Calculated properties

1. AuCu3-type LaPd3: DFT-PBEsol linear CTE α_avg (300 K) 13.08 ppm/K, mode-averaged Grüneisen parameter at T = 300 K 2.283, constant-pressure heat capacity (Cp) at 300 K 100.36 J/(mol K), absolute entropy at 298.15 K 163.96 J/(mol K)
2. rock-salt tin selenide (SnSe) (Fm-3m, cubic): DFT-PBEsol linear CTE α_avg (300 K) 20.64 ppm/K, mode-averaged Grüneisen parameter at T = 300 K 2.357, constant-pressure heat capacity (Cp) at 300 K 51.14 J/(mol K), absolute entropy at 298.15 K 94.06 J/(mol K); vs expt.: SnSe (Pnma): standard entropy 89.5 J/(mol K) (298.15 K); SnSe (orthorhombic, Pnma): heat capacity 12.7 cal/(mol K) (300 K)
3. B2 ScAg (Pm-3m, cubic): DFT-PBE linear CTE α_avg (300 K) 14.74 ppm/K, mode-averaged Grüneisen parameter at T = 300 K 1.770, constant-pressure heat capacity (Cp) at 300 K 50.76 J/(mol K), absolute entropy at 298.15 K 85.62 J/(mol K)
4. scheelite-type calcium molybdate (CaMoO4): PET-OMAD-S (machine-learned potential) linear CTE α_avg (300 K) 14.44 ppm/K, mode-averaged Grüneisen parameter at T = 300 K 1.413, constant-pressure heat capacity (Cp) at 300 K 116.28 J/(mol K), absolute entropy at 298.15 K 124.92 J/(mol K); vs expt.: linear thermal expansion coefficient 15.9 10⁻⁶/K (scheelite, polycrystal, 298 to 1123 K, dilatometry), Grüneisen parameter 0.884 (293 K, Hill average from single-crystal elastic constants), heat capacity 114.3 J/(mol K) (298.15 K, low-temperature calorimetry), standard entropy 122.6 J/(mol K) (298.15 K, evaluated compilation)
5. NbV (Pm-3m): DFT-PBEsol linear CTE α_avg (300 K) 7.856 ppm/K, mode-averaged Grüneisen parameter at T = 300 K 1.635, constant-pressure heat capacity (Cp) at 300 K 50.02 J/(mol K), absolute entropy at 298.15 K 67.06 J/(mol K)
6. CdO (Fm-3m): DFT-PBE linear CTE α_avg (300 K) 14.82 ppm/K, mode-averaged Grüneisen parameter at T = 300 K 2.053, constant-pressure heat capacity (Cp) at 300 K 46.52 J/(mol K), absolute entropy at 298.15 K 59.86 J/(mol K); vs expt.: linear thermal expansion coefficient 14.33 10⁻⁶/K (305 to 1005 K), heat capacity 43 J/(mol K) (298 K), standard entropy 54.8 J/(mol K) (fcc, 298 K)
7. ordered Zr0.25Ti0.75NiSn (P-43m, cubic): PET-OMAD-S (machine-learned potential) linear CTE α_avg (300 K) 9.299 ppm/K, mode-averaged Grüneisen parameter at T = 300 K 1.596, constant-pressure heat capacity (Cp) at 300 K 70.47 J/(mol K), absolute entropy at 298.15 K 89.82 J/(mol K)
8. Mg2Pb (Fm-3m): DFT-PBEsol linear CTE α_avg (300 K) 19.15 ppm/K, mode-averaged Grüneisen parameter at T = 300 K 1.500, constant-pressure heat capacity (Cp) at 300 K 73.44 J/(mol K), absolute entropy at 298.15 K 114.21 J/(mol K); vs expt.: linear thermal expansion coefficient 21.5 10⁻⁶/K (298 K), heat capacity 72.43 J/(mol K) (300 K), standard entropy 28.5 cal/(mol K) (298 K)